First-principles data

Q: What does r²SCAN give for tetragonal KCd₂InSe₄ (No. 121) (remark: doubtful)?
A: The average high-frequency dielectric constant is 5.938 and the direction-averaged n(0) is 2.437.

Task: estimate the r²SCAN result for tetragonal Sr₂La₄Mg₂RuO₁₂ (No. 139).
Answer: volume per atom 13.6 Å³ per atom

Task: estimate the r²SCAN result for YSc2Zr3N6 (C2/m).
Answer: G 165 GPa, Young modulus 399 GPa, lateral contraction ratio ν 0.21, density 6.08 g cm⁻³, bulk modulus under hydrostatic loading 228 GPa and AU 0.02

Q: What does r²SCAN give for ThCr2Si2-type TlCo₂Se₂?
A: The in-plane electron effective mass m*ab is 1.6 m_0 and the electron effective mass along [001] is 0.66 m_0.

In experiments on Cs3Sb2Cl9 (P321), the volume is 33.68 Å³/atom (diffraction).
Q: What does r²SCAN give for trigonal Cs₃Sb₂Cl₉ (No. 164)?
A: The volume per atom is 33.5 Å³ per atom.

Task: estimate the r2SCAN with HSE06 band edges result for O vacancy in CaZr(SO4)3 (R3c) (site 18b at 0.03 0.21 0.56, in the growth that favours it most) (remark: further charges may be stable).
Answer: defect formation enthalpy with the Fermi energy at midgap 0.60 eV

Q: What does PBEsol+DMFT give for tetragonal RhAgCu₄ (No. 123)?
A: The theoretical bandgap energy is 0.00 eV.

Task: estimate the PET-OMAD-S (machine-learned potential) result for tetragonal MgBePb₂As₄ (No. 82).
Answer: Hill shear modulus 19.82 GPa, Young's modulus E in the Hill approximation 52.40 GPa, C11 63.36 GPa, C12 40.22 GPa, C13 40.98 GPa and C33 71.58 GPa

Q: What does r²SCAN give for κ-carbide Co₃AlC (110) (CoAlC termination above 2 Co)?
A: The work function φ is 4.63 eV.

Q: What does r2SCAN+rVV10 with HSE06 band edges give for the fcc gold(100)/tetragonal silver tetrafluoroaurate (101) interface (remark: this method failed a lab check: a barrier's change between two metals on one substrate)?
A: The electron barrier height is 0.91 eV and the hole barrier height is 1.39 eV.

Task: estimate the r²SCAN result for monoclinic CaMgPtGa (No. 12).
Answer: ratio of absorption cross-section to particle volume for a small sphere suspended in water at wavelengths of 400 to 700 nm 25 μm²/μm³ and ratio of absorption cross-section to particle volume for a small sphere suspended in water at wavelengths of 700 to 1350 nm 5.2 μm²/μm³

Q: What does r²SCAN give for trigonal Rb₂LaGdO₄ (No. 164)?
A: The highest spin moment in any atom-centred sphere is 6.88 μB.

Q: What does r2SCAN+U give for monoclinic LiFeGe₂O₆ (No. 15)?
A: The Pugh ratio (K/G) is 1.75, the longitudinal wave velocity is 5.91 km s⁻¹, the transverse sound velocity is 3.37 km s⁻¹, the Debye sound velocity vD is 3.74 km s⁻¹, the Debye temperature θD is 502 K and the κ_min is 1.4 W/(m·K).

Task: estimate the r2SCAN+rVV10 result for amorphous As29Ge28Se43 (remark: a learned potential made the glass).
Answer: specific heat capacity in the harmonic approximation at 500 K 0.321 J/(g K) and specific heat capacity in the harmonic approximation at 600 K 0.323 J/(g K)

Q: What does r²SCAN give for monoclinic YAu₈Al₂ (No. 12)?
A: The optical reflectivity R at 450 nm is 61 %, the optical reflectivity R at 550 nm is 64 %, the optical reflectivity R at 633 nm is 66 % and the optical reflectivity R at 650 nm is 66 %.

Q: What does GGA-PBEsol give for tetragonal TiV₅Cr₂ (No. 139) (in the unit cell of TiV₅W₂)?
A: The density of electronic states g(E) within roughly 0.2 eV on either side of the Fermi level is 1.707 states/eV per atom and the maximum site-projected spin moment is 0.000 μB.